Computed values

AlGaB₃N₅ (space group R3m), oxygen replacing nitrogen (O_{N}) (site 3 of 5), 5% O
functional: DFT (PBEsol)
remark: doubtful
largest single-site spin moment (m_max): 0.293 μB

Li4BiNi3O8 (space group R-3m)
functional: PBE+U
largest single-site spin moment (m_max): 1.680 μB

NiTiGe (space group F4̄3m), on the lattice of TiNiSn
functional: DFT-LDA
largest single-site spin moment (m_max): 0.000 μB

ZnGdPO (space group R3̄m)
functional: DFT (PBE)
largest single-site spin moment (m_max): 6.876 μB

SbFeO₂F₂ (space group C2/c), +2% biaxial strain in the (100) plane, other dimensions held
functional: r2SCAN meta-GGA
largest single-site spin moment (m_max): 4.165 μB
ΔE vs. the undeformed cell: 4.332 meV atom⁻¹
mean in-plane stress σ_∥ (positive = tensile): 3.080 GPa

HgVLu (space group Fmm2), -2% biaxial strain in the (010) plane
functional: DFT (PBE)
largest single-site spin moment (m_max): 2.536 μB

BaSrMn2O6 (space group P-6m2), 1 + 1 superlattice
functional: DFT (PBE)
largest single-site spin moment (m_max): 2.446 μB

AlIn₂PAs₂ (space group Cm), neutral aluminum on the phosphorus site (Al_{P}), 36-atom cell
functional: PBE0
largest single-site spin moment (m_max): 0.153 μB

VTa₃S₁₀ (space group P4mm), at 4 GPa
functional: DFT (PBE)
remark: doubtful
largest single-site spin moment (m_max): 0.292 μB

GdKF₄ (space group Pnma)
functional: PBE+U
largest single-site spin moment (m_max): 6.840 μB

ice VIII (water) (space group I4₁/amd), nitrogen replacing oxygen (N_{O}), 25% N
functional: PBE+D3(BJ)
remark: doubtful
largest single-site spin moment (m_max): 0.594 μB

ZnFe₄Li₃O₈ (space group P1̄)
functional: PBE+U
largest single-site spin moment (m_max): 4.270 μB

(112̄0)-oriented NiMgKO₆I surface (space group P312), 10.4 Å film
functional: HSE06 hybrid DFT
largest single-site spin moment (m_max): 0.974 μB

CoCaSi₂O₆ (space group C2/c), +2% uniaxial strain along [010]
functional: r2SCAN meta-GGA
largest single-site spin moment (m_max): 2.709 μB
ΔE vs. the undeformed cell: 1.571 meV atom⁻¹
uniaxial tensile stress (negative in compression): 2.549 GPa
experimental value: CoCaSi2O6 (C2/c): ordered moment = 3.3 μB (for Co, give or take 0.15, by neutron diffraction, on a powder)

NiBr₂ (nickel bromide), free-standing 2D crystal
functional: HSE06 hybrid DFT
largest single-site spin moment (m_max): 1.538 μB

VNbO4 (space group I-4m2)
functional: PBE+U
largest single-site spin moment (m_max): 1.847 μB